Simulation summary

According to PET-OMAD-S (machine-learned potential), orthorhombic GaB₃P₂Sb₂ [Cmm2] has a lowest Γ-point phonon frequency excluding acoustic modes (imaginary reported as negative) of 106.0 cm-1, a directionally averaged linear coefficient of thermal expansion (CTE) at 300 K of 4.859 ppm/°C, an overall Grueneisen parameter (T = 300 K) of 0.790, a heat capacity at constant pressure (300 K) of 154.80 J/(mol K) and an entropy (298.15 K) of 164.48 J/(mol K). According to DFT (r2SCAN), orthorhombic SnHfGe₂O₈ [Cmmm] has a lowest Γ-point phonon frequency excluding acoustic modes (imaginary reported as negative) of 97.40 cm-1, a directionally averaged linear coefficient of thermal expansion (CTE) at 300 K of 3.967 ppm/°C, an overall Grueneisen parameter (T = 300 K) of 1.002, a heat capacity at constant pressure (300 K) of 218.0 J/(mol K) and an entropy (298.15 K) of 195.4 J/(mol K). At the DFT (PBEsol) level, tetragonal Ag₂BaTe₂ [I4/mmm] shows a lowest Γ-point phonon frequency excluding acoustic modes (imaginary reported as negative) of 53.64 cm-1, a directionally averaged linear coefficient of thermal expansion (CTE) at 300 K of 25.28 ppm/°C, a linear thermal expansion coefficient perpendicular to the c axis at 300 K of 35.22 ppm/°C, an αc at 300 K of 5.397 ppm/°C, an overall Grueneisen parameter (T = 300 K) of 2.432 and a heat capacity at constant pressure (300 K) of 129.75 J/(mol K). At the PET-OMAD-S (machine-learned potential) level, hexagonal Hf₂ZrB₆ [P6/mmm] shows a lowest Γ-point phonon frequency excluding acoustic modes (imaginary reported as negative) of 164.1 cm-1, a directionally averaged linear coefficient of thermal expansion (CTE) at 300 K of 4.877 ppm/°C, an overall Grueneisen parameter (T = 300 K) of 1.183, a heat capacity at constant pressure (300 K) of 151.11 J/(mol K) and an entropy (298.15 K) of 129.06 J/(mol K). According to DFT (r2SCAN), monoclinic AlGaInN₃ [Cm] has a lowest Γ-point phonon frequency excluding acoustic modes (imaginary reported as negative) of 139.6 cm-1, a directionally averaged linear coefficient of thermal expansion (CTE) at 300 K of 3.399 ppm/°C, an overall Grueneisen parameter (T = 300 K) of 0.781, a heat capacity at constant pressure (300 K) of 104.52 J/(mol K) and an entropy (298.15 K) of 97.38 J/(mol K). At the PET-OMAD-S (machine-learned potential) level, cubic Al₂Pd [Fm3̄m] shows a lowest Γ-point phonon frequency excluding acoustic modes (imaginary reported as negative) of 244.7 cm-1, a directionally averaged linear coefficient of thermal expansion (CTE) at 300 K of 6.303 ppm/°C, an overall Grueneisen parameter (T = 300 K) of 1.040, a heat capacity at constant pressure (300 K) of 68.55 J/(mol K) and an entropy (298.15 K) of 83.13 J/(mol K). At the PET-OMAD-S (machine-learned potential) level, orthorhombic Cd₂Be₂SeTe₃ [Fmm2] shows a lowest Γ-point phonon frequency excluding acoustic modes (imaginary reported as negative) of 60.22 cm-1, a directionally averaged linear coefficient of thermal expansion (CTE) at 300 K of 7.529 ppm/°C, an overall Grueneisen parameter (T = 300 K) of 0.801, a heat capacity at constant pressure (300 K) of 182.80 J/(mol K) and an entropy (298.15 K) of 288.96 J/(mol K). According to DFT (PBEsol), tetragonal Ni₂LaSi₂ [I4/mmm] has a lowest Γ-point phonon frequency excluding acoustic modes (imaginary reported as negative) of 96.90 cm-1, a directionally averaged linear coefficient of thermal expansion (CTE) at 300 K of 10.21 ppm/°C, an overall Grueneisen parameter (T = 300 K) of 1.655, a heat capacity at constant pressure (300 K) of 117.95 J/(mol K) and an entropy (298.15 K) of 150.60 J/(mol K). According to DFT (PBEsol), cubic IrTaSi [F4̄3m] has a lowest Γ-point phonon frequency excluding acoustic modes (imaginary reported as negative) of 201.6 cm-1, a directionally averaged linear coefficient of thermal expansion (CTE) at 300 K of 4.796 ppm/°C, an overall Grueneisen parameter (T = 300 K) of 1.493, a heat capacity at constant pressure (300 K) of 68.55 J/(mol K), an entropy (298.15 K) of 85.26 J/(mol K) and a direction-averaged optical dielectric constant of 17.71. At the DFT (r2SCAN) level, TiW [P4/nmm] shows a lowest Γ-point phonon frequency excluding acoustic modes (imaginary reported as negative) of 126.2 cm-1, a directionally averaged linear coefficient of thermal expansion (CTE) at 300 K of 5.683 ppm/°C, an overall Grueneisen parameter (T = 300 K) of 1.246, a heat capacity at constant pressure (300 K) of 49.26 J/(mol K) and an entropy (298.15 K) of 66.94 J/(mol K). According to DFT (LDA), hcp Sr [P6₃/mmc] has a lowest Γ-point phonon frequency excluding acoustic modes (imaginary reported as negative) of 39.62 cm-1, a directionally averaged linear coefficient of thermal expansion (CTE) at 300 K of 21.02 ppm/°C, a linear thermal expansion coefficient perpendicular to the c axis at 300 K of 21.95 ppm/°C, an αc at 300 K of 19.17 ppm/°C, an overall Grueneisen parameter (T = 300 K) of 0.958 and a heat capacity at constant pressure (300 K) of 26.08 J/(mol K). In experiments on Sr (Fm-3m), the linear thermal expansion coefficient is 22 10⁻⁶/K, the linear thermal expansion coefficient is 22.5 10⁻⁶/K (298 K, CRC Handbook value), the Grüneisen parameter is 0.93 and the heat capacity is 26.1 J/(mol K) (300 K). In experiments on Sr (fcc, Fm-3m), the linear thermal expansion coefficient is 23 10⁻⁶/K (293 K). According to PET-OMAD-S (machine-learned potential), tetragonal ordered Ga₀.₂Al₀.₈Sb [I4̄m2] has a lowest Γ-point phonon frequency excluding acoustic modes (imaginary reported as negative) of 48.69 cm-1, a directionally averaged linear coefficient of thermal expansion (CTE) at 300 K of 1.926 ppm/°C, an overall Grueneisen parameter (T = 300 K) of 0.210, a heat capacity at constant pressure (300 K) of 45.92 J/(mol K) and an entropy (298.15 K) of 69.70 J/(mol K).